{"compound": "diaspore (AlO(OH))", "space_group": "Pnma", "method": "r2SCAN, Reuss's bound at 300 K", "incompressibility [GPa]": 146, "measured": "bulk modulus 145.3 GPa (ultrasonics by Haussühl)"}
{"compound": "NaBa3Si23 silicon clathrate", "method": "DFT-r2SCAN", "incompressibility [GPa]": 84}
{"compound": "BaPdWO6", "space_group": "P312", "method": "DFT-r2SCAN", "incompressibility [GPa]": 97}
{"compound": "TiCoRhCu", "space_group": "Pmmm", "method": "DFT-r2SCAN", "incompressibility [GPa]": 192}
{"compound": "yttrium palladium borocarbide (YPd2B2C)", "space_group": "I4/mmm", "method": "DFT-r2SCAN", "incompressibility [GPa]": 183}
{"compound": "zinc-blende vanadium(III) nitride", "method": "DFT-r2SCAN", "incompressibility [GPa]": 195, "measured": "VN (B1, Fm-3m): bulk modulus 268 GPa (film on MgO substrate)"}
{"compound": "AgAlTeSe", "space_group": "I212121", "method": "DFT-r2SCAN", "incompressibility [GPa]": 50}
{"compound": "MnNi2Ga4", "space_group": "R-3m", "method": "DFT-r2SCAN", "incompressibility [GPa]": 128}